Formula; Space group; Case; measured; Functional; Remark; Result
Na4B2O5; C2/c, monoclinic; -; -; r2SCAN meta-GGA; -; "density of states effective mass for electrons 0.53 m0; Nc at 300 K 9.8e+18 per cm³; ΔE to next CB 2.49 eV; effective hole mass 15 m0; DOS effective mass m*_DOS (holes) 24 m0; valence band effective density of states Nv at 300 K 2.9e+21 per cm³"
Rb3TeO3F3; R3; -; -; r2SCAN shifted to the HSE06 gap; -; "long-wavelength index of refraction 1.57; high-frequency relative permittivity 2.46; real refractive index (589 nm) 1.58; long-wavelength birefringence 0.014; birefringence value (Δn) at λ = 589 nm 0.015; V-number 51"
Cu2SnS3; Cc, monoclinic; aluminum at the tin position (AlSn), at the allowed chemical potentials that minimize its formation energy; -; r2SCAN with HSE06 band edges; further charges may be stable; defect formation energy of the -1 charge state for EF at the valence band edge 0.65 eV
Sc3MgC4; Immm, orthorhombic; -; -; r2SCAN meta-GGA; -; "scandium 3d density of states at the Fermi energy per eV per scandium atom 0.33; carbon 2p density of states at the Fermi energy per eV per carbon atom 0.20"
AlPSiS; P3m1; sheet, 3 layers; -; r2SCAN+D3(BJ); -; energy of cleavage 0.35 J m⁻²
MoGa12; Im-3m, cubic; -; -; r2SCAN meta-GGA; -; compression modulus 85 GPa
BeHg2Zn2Se5; I-4m2, tetragonal; under uniaxial strain of +2.4% in the [100] direction; -; PET-OMAD-S+D3(BJ) (machine-learned potential); -; wavenumber of the lowest-lying optical phonon at the Brillouin zone centre (negative if imaginary) 25.42 cm⁻¹
Ga2TeSe2; Cc, monoclinic; for T = 600 K; -; r2SCAN+rVV10; -; "κL along a in a single 100 nm grain 0.96 W/(m K); κL along b in a single 100 nm grain 0.76 W/(m K); intragrain lattice thermal conductivity along c for a grain size of 100 nm 1.2 W/(m K)"
La2Ni2Al3; C2/m; -; -; r2SCAN meta-GGA; -; "lanthanum 5d density of states at the Fermi energy per eV per lanthanum atom 1.01; lanthanum 4f density of states at the Fermi energy per eV per lanthanum atom 0.10; nickel 3d density of states at the Fermi energy per eV per nickel atom 0.43; aluminum 3p density of states at the Fermi energy per eV per aluminum atom 0.39"
ZnCoCr4O8; F-43m, cubic; -; -; r2SCAN+U; -; compression modulus 198 GPa
orthorhombic perovskite BaHfS3; -; -; -; r2SCAN + spin-orbit coupling; -; Seebeck coefficient S (undoped, DOS scattering, 900 K) -811 μV K⁻¹
C11b MoSi2; -; -; shear modulus = 191 GPa, Young's modulus = 440 GPa (at room temperature), Poisson's ratio = 0.15 (single crystal, ultrasonic pulse echo at room temperature), C11 = 417 GPa, C12 = 115 GPa (C11b, single crystal, 0 K values), C13 = 83.8 GPa; HSEsol; -; "polycrystalline shear modulus G 211 GPa; polycrystalline elastic modulus E 490 GPa; isotropic Poisson's ratio 0.159; elastic stiffness constant C11 459 GPa; elastic stiffness constant C12 130 GPa; elastic stiffness constant C13 102 GPa"
Rb2HgF5; C2/c, monoclinic; -; -; r2SCAN meta-GGA; -; "ratio of bulk modulus to shear modulus 3.72; vl 2.95 km s⁻¹; S-wave velocity VS 1.31 km s⁻¹; vm 1.48 km s⁻¹; Debye temperature 161 K; minimum lattice thermal conductivity 0.41 W/(m K)"
Mg2Y2CuAu3; I4mm, tetragonal; -; -; DFT (PBEsol); -; wavenumber of the lowest-lying optical phonon at the Brillouin zone centre (negative if imaginary) 41.14 cm⁻¹
B2S2O9; C2, monoclinic; -; -; r2SCAN+rVV10; -; "ρ_calc 2.82 g cm⁻³; E_hull (compound itself excluded from the hull) -54 meV atom⁻¹; E_coh 5.15 eV atom⁻¹"
K2B12F12·2H2O; P21/c, monoclinic; -; -; r2SCAN meta-GGA; -; "electron effective mass along the b axis 0.74 m0; electron mass 16° off the c-axis 0.75 m0; mn* at 16° to the bc-plane normal 0.80 m0"